First-principles data

When hexagonal Ir3LaGe2 in P6/mmm, no. 191 is calculated with r2SCAN, the energy above hull is 9 meV/atom, the cohesive energy is 6.23 eV/atom, the states at Fermi level is 0.22 per eV per atom, the unenhanced Sommerfeld coefficient is 3.18 mJ/(mol K²), the density is 13.46 g/cm³ and the formation energy with spin-orbit coupling is -0.700 eV/atom. We ran r2SCAN on cubic Zn2Mo3N in P4132, no. 213 and found that its heat capacity at constant pressure at 300 K is 136.8 J/(mol K), its specific heat at 300 K is 0.316 J/(g K) and its electrons part of heat capacity is 2.4 J/(mol K). When orthorhombic FeTi3B7 in Cmcm, no. 63 is calculated with r2SCAN, the energy above hull is 122 meV/atom, the cohesive energy is 6.48 eV/atom, the states at Fermi level is 0.33 per eV per atom, the unenhanced Sommerfeld coefficient is 8.6 mJ/(mol K²) and the density is 4.85 g/cm³. When hexagonal Zn5Sr in P6/mmm, no. 191 is calculated with r2SCAN, harmonic, at constant volume, the harmonic heat capacity at 298 K by r2SCAN is 145.2 J/(mol K). When cubic CrAl3Ac4O12 in Im-3m, no. 229 is calculated with r2SCAN, quasi-harmonic to first order, at constant pressure, with the electrons' part, if any, the heat capacity at constant pressure at 300 K by r2SCAN is 394 J/(mol K). We ran r2SCAN+DMFT at 600 K with a fixed double counting on VCo3Be2 in Pmma (double counting: fixed, bands: r2scan, kelvin: 600) and found that its magnetic ions' share of the states at the poorer edge of the gap by DMFT, taken as 0 if there is no gap or a wide band sets it is 0.00 % and its electronic heat capacity coefficient by DMFT is 3.6 mJ/(mol K²). We ran r2SCAN+rVV10 on rhombohedral Gd2GePo in R-3m, no. 166 and found that its energy above hull is 0.0 meV/atom, its cohesive energy is 4.98 eV/atom, its states at Fermi level is 0.09 per eV per atom, its unenhanced Sommerfeld coefficient is 0.88 mJ/(mol K²), its density is 8.47 g/cm³ and its formation energy with spin-orbit coupling is -1.163 eV/atom. When tetragonal Zn8Au5Ag in I-4, no. 82 is calculated with r2SCAN, the energy above hull is 72 meV/atom, the cohesive energy is 2.39 eV/atom, the states at Fermi level is 0.28 per eV per atom, the unenhanced Sommerfeld coefficient is 9.2 mJ/(mol K²), the density is 11.72 g/cm³ and the formation energy with spin-orbit coupling is -0.133 eV/atom. We ran PBEsol+DMFT on trigonal NbW3Si2C6 in P3m1, no. 156 and found that its electronic heat capacity coefficient γ is 18.60 mJ/(mol K²). We ran r2SCAN on rhombohedral Al3IrCa2 in R-3m, no. 166 and found that its energy above hull is 94 meV/atom, its cohesive energy is 4.23 eV/atom, its states at Fermi level is 0.45 per eV per atom, its unenhanced Sommerfeld coefficient is 6.42 mJ/(mol K²), its density is 5.05 g/cm³ and its formation energy with spin-orbit coupling is -0.549 eV/atom. When Na5Pu3O12 in P-62m is calculated with r2SCAN+U, the energy above hull is 34 meV/atom, the states at Fermi level is 0.05 per eV per atom, the unenhanced Sommerfeld coefficient is 2.2 mJ/(mol K²), the density is 6.30 g/cm³ and the states at Fermi level with spin-orbit coupling is 0.06 per eV per atom. We ran r2SCAN on Ti6C2O2N in C2/m and found that its energy above hull is 9 meV/atom, its cohesive energy is 6.72 eV/atom, its states at Fermi level is 0.47 per eV per atom, its unenhanced Sommerfeld coefficient is 12.1 mJ/(mol K²) and its density is 5.08 g/cm³. When Zr67W28Al5 metallic glass (at.%) is calculated with r2SCAN (remark: a learned potential made the glass; some cells are partly ordered), the vibrational entropy at 300 K is 4.65 k_B per atom and the zero-point energy is 25.7 meV/atom. We ran r2SCAN+rVV10 on monoclinic BaTlAsS4 in P21/m, no. 11 and found that its vibrational entropy (50 K) is 53.9 J/(mol K), its vibrational entropy (100 K) is 116.9 J/(mol K), its vibrational entropy (200 K) is 208.6 J/(mol K), its vibrational entropy (298 K) is 270.2 J/(mol K), its vibrational entropy (600 K) is 387.1 J/(mol K) and its vibrational entropy (1000 K) is 475.3 J/(mol K). We ran r2SCAN on Au3In with 1/6 of the In sublattice occupied by Sb and found that its volume change on forming from the elements is -6.86 %, its heat of formation is -0.1008 eV/atom and its energy above competing phases is 0.0219 eV/atom. In the lab, Ga2Te3 (F-43m) shows a standard entropy of 53.2 cal/(mol K) (298 K). We ran r2SCAN+rVV10 on Ga2Te3 in Imm2 and found that its vibrational entropy (50 K) is 40.5 J/(mol K), its vibrational entropy (100 K) is 93.0 J/(mol K), its vibrational entropy (200 K) is 166.0 J/(mol K), its vibrational entropy (298 K) is 212.5 J/(mol K), its vibrational entropy (600 K) is 298.0 J/(mol K) and its vibrational entropy (1000 K) is 361.5 J/(mol K). We ran r2SCAN on BaCa(CO3)2 in P321 and found that its isochoric heat capacity (50 K) is 35 J/(mol K), its isochoric heat capacity (100 K) is 90 J/(mol K), its isochoric heat capacity (200 K) is 137 J/(mol K), its isochoric heat capacity (298 K) is 162 J/(mol K), its isochoric heat capacity (600 K) is 208 J/(mol K) and its isochoric heat capacity (1000 K) is 231 J/(mol K). When tetragonal ZnMgSe2 in P-4m2, no. 115 is calculated with r2SCAN, harmonic, at constant volume, the harmonic heat capacity at 298 K by r2SCAN is 93.2 J/(mol K). We ran r2SCAN on CePaSe2 in R-3m and found that its cohesive energy is 5.58 eV/atom, its states at Fermi level is 0.95 per eV per atom, its unenhanced Sommerfeld coefficient is 8.96 mJ/(mol K²), its density is 8.53 g/cm³ and its formation energy with spin-orbit coupling is -1.721 eV/atom. In the lab, RhLaGe3 (I4mm) shows a Sommerfeld coefficient of 4.92 mJ/(mol K²) (by heat capacity, on a single crystal). When tetragonal RhLaGe3 in I4mm, no. 107 is calculated with PBEsol+DMFT, the electronic heat capacity coefficient γ is 3.950 mJ/(mol K²). When rhombohedral MgHfB2O6 in R-3, no. 148 is calculated with r2SCAN, quasi-harmonic to first order, at constant pressure, with the electrons' part, if any, the heat capacity at constant pressure at 300 K by r2SCAN is 157 J/(mol K). In experiments on Be3N2 (Ia-3), the linear thermal expansion coefficient is 2.5 10⁻⁶/K and the heat capacity is 64 J/(mol K) (298 K). When hexagonal Be3N2 in P63/mmc, no. 194 is calculated with r2SCAN, the lowest optical phonon at the zone centre (negative if imaginary) is 247.1 cm⁻¹, the mean linear thermal expansion coefficient at 300 K is 4.786 10⁻⁶/K, the thermal expansion coefficient across the c axis at 300 K is 7.531 10⁻⁶/K, the thermal expansion coefficient along the c axis at 300 K is -0.702 10⁻⁶/K, the mean Grüneisen parameter at 300 K is 0.981 and the heat capacity at constant pressure at 300 K is 66.05 J/(mol K). We ran r2SCAN+rVV10, harmonic, at constant volume on tetragonal ScAsTe in P4/nmm, no. 129 and found that its harmonic heat capacity at 298 K by r2SCAN is 71.4 J/(mol K). When orthorhombic Zn3ZrHf in Cmcm, no. 63 is calculated with r2SCAN, the energy above hull is 29 meV/atom, the cohesive energy is 3.59 eV/atom, the states at Fermi level is 0.70 per eV per atom, the unenhanced Sommerfeld coefficient is 8.25 mJ/(mol K²), the density is 8.85 g/cm³ and the formation energy with spin-orbit coupling is -0.295 eV/atom. We ran r2SCAN on monoclinic Mo2W6V3 in C2/m, no. 12 and found that its energy above hull is 14 meV/atom, its cohesive energy is 6.73 eV/atom, its states at Fermi level is 0.42 per eV per atom, its unenhanced Sommerfeld coefficient is 10.9 mJ/(mol K²), its density is 14.45 g/cm³ and its formation energy with spin-orbit coupling is -0.077 eV/atom. We ran r2SCAN on monoclinic Ag3Pd6Sb in P21/m, no. 11 and found that its energy above hull is 18 meV/atom, its cohesive energy is 3.78 eV/atom, its states at Fermi level is 0.32 per eV per atom, its unenhanced Sommerfeld coefficient is 7.5 mJ/(mol K²), its density is 11.07 g/cm³ and its formation energy with spin-orbit coupling is -0.198 eV/atom. When unstrained CoB (Pnma) is measured, the Sommerfeld coefficient is 0.66 mJ/(mol K²). We ran PBEsol+DMFT on orthorhombic CoB in Pnma, no. 62 (+4.5% shear strain between [001] and [010]) and found that its electronic heat capacity coefficient γ is 0.750 mJ/(mol K²). We ran r2SCAN, harmonic, at constant volume on orthorhombic SrCsI3 in Cmcm, no. 63 and found that its harmonic heat capacity at 298 K by r2SCAN is 123.5 J/(mol K). We ran r2SCAN on orthorhombic Ca5Ge2P in Pbam, no. 55 and found that its energy above hull is 63 meV/atom, its cohesive energy is 3.55 eV/atom, its states at Fermi level is 0.14 per eV per atom, its unenhanced Sommerfeld coefficient is 2.64 mJ/(mol K²) and its density is 2.80 g/cm³. We ran r2SCAN on tetragonal ZnAuLaSr in P4mm, no. 99 and found that its energy above hull is 57 meV/atom, its cohesive energy is 3.19 eV/atom, its states at Fermi level is 0.63 per eV per atom, its unenhanced Sommerfeld coefficient is 5.88 mJ/(mol K²), its density is 7.31 g/cm³ and its formation energy with spin-orbit coupling is -0.547 eV/atom. We ran r2SCAN+rVV10 on orthorhombic AlLaBa2S5 in Cmc21, no. 36 and found that its isochoric heat capacity (50 K) is 65.7 J/(mol K), its isochoric heat capacity (100 K) is 134.1 J/(mol K), its isochoric heat capacity (200 K) is 189.9 J/(mol K), its isochoric heat capacity (298 K) is 207.0 J/(mol K), its isochoric heat capacity (600 K) is 219.6 J/(mol K) and its isochoric heat capacity (1000 K) is 223.2 J/(mol K). When NbO2 (tetragonal, I41/a) is measured, the density is 5.9 g/cm³ (theoretical density). When monoclinic NbO2 in P2/c, no. 13 is calculated with r2SCAN, the energy above hull is 78 meV/atom, the states at Fermi level is 0.18 per eV per atom, the unenhanced Sommerfeld coefficient is 1.29 mJ/(mol K²) and the density is 5.95 g/cm³.